Simulation summary

- MgV4Se8 (C2/m): r²SCAN ΔH_f -0.99 eV per atom
- Ba6RhI3Br2 (C2/m): r2SCAN+rVV10 ΔH_f -1.50 eV per atom
- Zn4O3S (I-42m): r²SCAN ΔH_f -1.40 eV per atom
- Mg3ZnHg2S4Se2 (P1): r2SCAN-L (remark: doubtful: it includes the strain energy of another functional's geometry) ΔH_f -0.97 eV per atom
- AgAuZn2 (P4/mmm): r²SCAN ΔH_f -0.14 eV per atom
- Al5As3Se3 (Pmm2): r2SCAN+rVV10 ΔH_f -0.78 eV per atom
- CsBr3 (R-3m): r²SCAN ΔH_f -1.23 eV per atom; vs expt.: CsBr3 (Pnma): formation enthalpy -432.6 kJ/mol (298.15 K, National Bureau of Standards evaluation of measurements)
- BaGdAuS3 (Cmcm): r²SCAN ΔH_f -1.82 eV per atom
- HgTaO3 (P-4n2): r²SCAN ΔH_f -2.31 eV per atom
- CdIn4P4Se (R3m): r2SCAN+D3(BJ)-ATM ΔH_f -0.43 eV per atom
- monoclinic WO3 (P21/c): PBE+U ΔH_f -2.22 eV per atom; vs expt.: formation enthalpy -843.4 kJ/mol, or -2.185 eV/atom
- C22H24La2O16 (P-1): r2SCAN+rVV10 ΔH_f -0.84 eV per atom
- sodium monogermanide (C2/c): r²SCAN ΔH_f -0.21 eV per atom
- Ta2NbCr (P4/mmm): r²SCAN ΔH_f 0.08 eV per atom
- Hf2ZrS3Te3 (P3m1): rev-vdW-DF2 ΔH_f -1.26 eV per atom
- Sc4As3Te (Cmmm): r²SCAN ΔH_f -1.54 eV per atom
- η-TiNi3 (P63/mmc): optB86b-vdW ΔH_f -0.51 eV per atom; vs expt.: formation enthalpy -140 kJ/mol (DO24)
- Cu4Se3 (P63/m): r²SCAN ΔH_f -0.16 eV per atom
- Ca3Fe2Si3O12 garnet: r2SCAN+U ΔH_f -2.97 eV per atom; vs expt.: formation enthalpy -5771 kJ/mol (andradite, 298 K)
- TiNbCAs (P-6m2): rVV10 ΔH_f -0.73 eV per atom
- MoCo2IrSi5 (Cm): RPA@r2SCAN ΔH_f -0.31 eV per atom
- Cu6I5Br (Cm): r2SCAN+rVV10 ΔH_f -0.19 eV per atom
- KTiBr4 (P-1): r2SCAN+U+rVV10 ΔH_f -1.61 eV per atom
- BaCdPH (R-3m): r²SCAN ΔH_f -0.76 eV per atom